For zirconium (Zr), the first ionisation energy is 6.63 eV. Tables give the first ionisation energy of lutetium (Lu) as 5.43 eV.